Computed values

We ran r²SCAN+U ΔSCF, scaled to measurement on GdBaCl5 [C2/c, monoclinic] and found that its estimated E_abs (Ce³⁺, lowest 4f→5d) is 3.56 eV.
We ran r²SCAN+U ΔSCF, scaled to measurement on lanthanum lutetium oxide [Pnma, orthorhombic] and found that its estimated E_abs (Ce³⁺, lowest 4f→5d) is 3.84 eV.
We ran r²SCAN+U ΔSCF, scaled to measurement on Ca3Li4Si2N6 [C2/c, monoclinic] and found that its estimated E_abs (Ce³⁺, lowest 4f→5d) is 1.58 eV.
We ran PBEsol ΔSCF, scaled to measurement on LaCs3I6 [P4_2/m, tetragonal] and found that its estimated E_abs (Ce³⁺, lowest 4f→5d) is 3.34 eV.
We ran PBEsol ΔSCF, scaled to measurement on YLuCaO4 [Pnma, orthorhombic] and found that its estimated E_abs (Ce³⁺, lowest 4f→5d) is 2.86 eV.